DFT results

When unstrained Al2Se3 (wurtzite, P63mc) is measured, the band gap is 3.1 eV (298 K). With GW (G0W0@r2SCAN), we obtain for aluminium selenide [Pna2$_{1}$, #33] (+0.8% uniaxial strain parallel to [100]) a calculated smallest valence-to-conduction band gap at the same k-point of 2.089 eV.

Calculations on RbCa$_{2}$Cl$_{5}$ [Immm, #71] with DFT-LDA yield a calculated smallest valence-to-conduction band gap at the same k-point of 4.425 eV.

Calculations on ZrRuFeSn [F-43m, #216] with rMS-RPBEl yield a calculated smallest valence-to-conduction band gap at the same k-point of 0.420 eV.

Calculations on NbOIBr$_{2}$ [C2, #5] with HSE06+D3(BJ) yield a calculated smallest valence-to-conduction band gap at the same k-point of 2.065 eV, a hole eff. mass (directional harmonic avg.) of 1.475 m0, a G$_{VRH}$ of 13.04 GPa, a Hill-averaged Young's modulus of 31.76 GPa and a Voigt-Reuss-Hill Poisson ratio ν$_{VRH}$ of 0.217.

Measurements on PbBr2 (Pnma) find a band gap of 4.1 eV (8 K, two-photon excitation spectroscopy). Calculations on lead(II) bromide [P3m1, #156] with rVV10 yield a calculated smallest valence-to-conduction band gap at the same k-point of 2.223 eV.

With DFT (PBEsol), we obtain for Ba2ZrTiN4 [P4mm] (+1.2% biaxial strain in the (001) plane) a calculated smallest valence-to-conduction band gap at the same k-point of 0.709 eV.

Calculations on Ba$_{2}$ScNbO$_{6}$ [Amm2, #38] (-4.5% biaxial (010) strain at constant perpendicular cell length) with HSE06 hybrid DFT yield a calculated smallest valence-to-conduction band gap at the same k-point of 2.054 eV.

Calculations on Sr$_{5}$N$_{2}$Se$_{2}$ [C2/m, #12] (under an applied pressure of 8 GPa) with HSE06 hybrid DFT yield a calculated smallest valence-to-conduction band gap at the same k-point of 2.169 eV and a hole eff. mass (directional harmonic avg.) of 0.886 m0.